ReOF2, neutral O vacancy in a sheet, 32-atom cell
functional: HISS
remark: doubtful
calculated largest energy gap near the Fermi level: 0.877 eV

CaMnF₆ in R3̄
functional: DFT (LDA)
calculated largest energy gap near the Fermi level: 2.088 eV
calculated ε(lowest unoccupied) − ε(highest occupied): 2.088 eV

orthorhombic SnS in Pnma, Be_Sn, substituted fraction x = 1/16
functional: hybrid DFT (HSE06)
calculated largest energy gap near the Fermi level: 1.424 eV
calculated ε(lowest unoccupied) − ε(highest occupied): 1.424 eV
expt.: undoped SnS (Pnma): band gap 1.09 eV

wurtzite-stannite Cu₂ZnSiSe₄, Sb_Si, substituted fraction x = 1/4
functional: optB86b-vdW
remark: doubtful: the moment doesn't fit the electron count, so bands are partly filled on this k-mesh
calculated largest energy gap near the Fermi level: 0.485 eV
calculated ε(lowest unoccupied) − ε(highest occupied): 0.000 eV
expt.: undoped Cu2ZnSiSe4 (orthorhombic, wurtzite-derived, Pmn21): band gap 2.2 eV

CsMg4P2As in P4/mmm, Si substituting for As, 1 in 4
functional: B1WC
calculated largest energy gap near the Fermi level: 1.296 eV
calculated ε(lowest unoccupied) − ε(highest occupied): 0.000 eV
M_tot per cell: 1 μB
maximum spin magnetic moment on a single atom: 0.145 μB

Li2TlI3 in P-4m2
functional: DD-r2SCANH
calculated largest energy gap near the Fermi level: 4.723 eV
calculated ε(lowest unoccupied) − ε(highest occupied): 4.723 eV

Lu₂Te₃ in R3̄, V_Te (q = 0), supercell size: 30 atoms
functional: DFT (r2SCAN)
calculated largest energy gap near the Fermi level: 0.769 eV
calculated ε(lowest unoccupied) − ε(highest occupied): 0.400 eV

Cd₂Zn₂SSe₃ in P3m1, Hᵢ (q = 0), supercell size: 32 atoms
functional: hybrid DFT (HSE06)
calculated largest energy gap near the Fermi level: 1.776 eV
calculated ε(lowest unoccupied) − ε(highest occupied): 0.000 eV

CaBiO₂I in I4mm, In_Ca, substituted fraction x = 1/5
functional: hybrid DFT (HSE06)
calculated largest energy gap near the Fermi level: 1.603 eV
calculated ε(lowest unoccupied) − ε(highest occupied): 0.770 eV
M_tot per cell: 1 μB
maximum spin magnetic moment on a single atom: 0.202 μB

SiO₂ in Ama2, H_O (site 1 of 3), substituted fraction x = 1/32
functional: DD-PBE0
remark: doubtful
calculated largest energy gap near the Fermi level: 4.945 eV
expt.: undoped SiO2 (phase not stated): band gap 9.2 eV

Li₂Sn₂Se₃ in P1̄
functional: HISS+SOC
calculated largest energy gap near the Fermi level: 0.394 eV
calculated ε(lowest unoccupied) − ε(highest occupied): 0.394 eV

Mg₂Cd₄HgSe₇ in R3m, Hg_Mg (q = 0) (site 2 of 2), supercell size: 42 atoms
functional: r2SCAN+D4
calculated largest energy gap near the Fermi level: 0.692 eV
calculated ε(lowest unoccupied) − ε(highest occupied): 0.692 eV

wurtz-stannite Ag₂CdGeS₄, Hg_Cd, substituted fraction x = 1/4
functional: DD-RSH-CAM
calculated largest energy gap near the Fermi level: 2.125 eV
calculated ε(lowest unoccupied) − ε(highest occupied): 2.125 eV
expt.: undoped Ag2CdGeS4 (Pna21): band gap 2.32 eV (UV/vis/NIR diffuse reflectance)

beta-HgS in F4̄3m
functional: hybrid DFT (HSE06)
calculated largest energy gap near the Fermi level: 0.430 eV
calculated ε(lowest unoccupied) − ε(highest occupied): 0.430 eV
expt.: HgS (F-43m): optical gap 0.54 eV (film, absorption edge from transmission and reflection)